DFT results

We ran HSEsol on ZnCdSeTe in Pmm2 (+1% uniaxial strain along [010]) and found that its computed Eg is 1.4 eV.
When hcp Ag ((0001) in-plane biaxial strain of +0.5%) is calculated with PBEsol, the lowest zone-center optical phonon frequency (negative if imaginary) is 74.36 1/cm, the phonon-limited in-plane resistivity ρab at 300 K is 2.129 μΩ·cm, the ρc (phonon-limited, 300 K) is 1.957 μΩ·cm, the electron-phonon coupling parameter is 0.146 and the electronic MFP λe (T = 300 K) is 42.36 nm. In the lab, unstrained Ag (Fm-3m) shows a resistivity of 1.62 μΩ cm (bulk), a resistivity of 1.59 μΩ cm (bulk) and an electron–phonon coupling constant of 0.1 (point-contact (transport-like) lambda, free-electron model, point-contact spectroscopy).
When the lutetium manganese oxide LuMnO3 in Pnma, #62 (double counting: following, kelvin: 600) is calculated with PBEsol+DMFT at 600 K, the relative DMFT spectral weight of the magnetic ions at the poorer gap edge (taken as 0 for no gap or a gap set by a wide band) is 66 % and the mean long-time local moment on manganese in dynamical mean-field theory is 3.9 μB.
We ran GFN1-xTB (tight binding) on zinc-blende AlAs (ε_[110] = -3.6%, uniaxial) and found that its E(ε) − E(0) is 7.586 meV/atom and its axial stress under uniaxial loading (tensile positive) is -3.219 GPa.
We ran r2SCAN on the lithium manganese fluoride Li2MnF6 in Im-3, #204 (remark: the magnetic order is undecided) and found that its magnetization M is 0.3 Bohr magnetons per atom.
When Li2CN2 in R-3m is calculated with r2SCAN, the mass density is 1.70 g/cc, the energy above the convex hull of competing phases is 8 meV/atom and the crystal binding energy relative to isolated atoms is 4.83 eV atom⁻¹. When Li2CN2 (tetragonal, I4/mmm) is measured, the density is 1.51 g/cm³.
We ran r2SCAN+D4 on alpha-ZrNI in Pmmn, #59 and found that its ε(0) is 16.
We ran r2SCAN on the Mg-Pt compound MgPt in Pm-3m, #221 and found that its mass density is 11.81 g/cc, its crystal binding energy relative to isolated atoms is 4.58 eV atom⁻¹ and its N(EF) is 0.452 per eV per atom.
We ran LDA on the Ir-Hg compound IrHg2 in P4/mmm, #123 and found that its lowest zone-center optical phonon frequency (negative if imaginary) is 70.31 1/cm.
When WSiC2 in P3m1, #156 is calculated with PBEsol, the near-Fermi-level density of states (DOS, window half-width ≈ 0.2 eV) is 0.266 states/eV per atom, the mean carrier speed at the Fermi energy is 4.672 10⁵ m/s, the arithmetic mean of the Voigt and Reuss shear moduli is 110.8 GPa, the Hill Young's modulus EH is 287.1 GPa, the elastic stiffness constant C11 is 412.1 GPa and the elastic stiffness constant C12 is 137.1 GPa.
We ran HSE06 on the barium palladium oxide BaPdO2 in P4/mmm, #123 and found that its E_form is -1.6 eV atom⁻¹.
We ran MS2 on Sc3SnC in Pm-3m and found that its computed Eg is 0.0 eV.
We ran r2SCAN on Cs4CuO4 in P42/nmc and found that its maximum atomic magnetic moment μ_max is 0.99 μB, its μ_0M_s is 0.16 T and its magnetic energy difference ΔE = E_other − EFM (lowest-energy other order) is 1 meV per magnetic atom.
We ran r2SCAN+rVV10 on β-AgI in P63mc and found that its computed Eg is 1.8 eV. Measurements on it find a band gap of 2.8 eV.
We ran r2SCAN+rVV10 on the hafnium sulfide Hf2S in P6_3/mmc, #194 (spin-paired calculation) and found that its mass density is 11.22 g/cc, its crystal binding energy relative to isolated atoms is 6.68 eV atom⁻¹ and its N(EF) is 0.371 per eV per atom. Experimentally, Hf2S (P63/mmc) has a density of 11 g/cm³ (x-ray).
When Th2Sb in I4/mmm is calculated with PBE, the mass density is 10.57 g/cc, the energy above the convex hull of competing phases is 0 meV/atom, the crystal binding energy relative to isolated atoms is 5.72 eV atom⁻¹ and the N(EF) is 0.82 per eV per atom.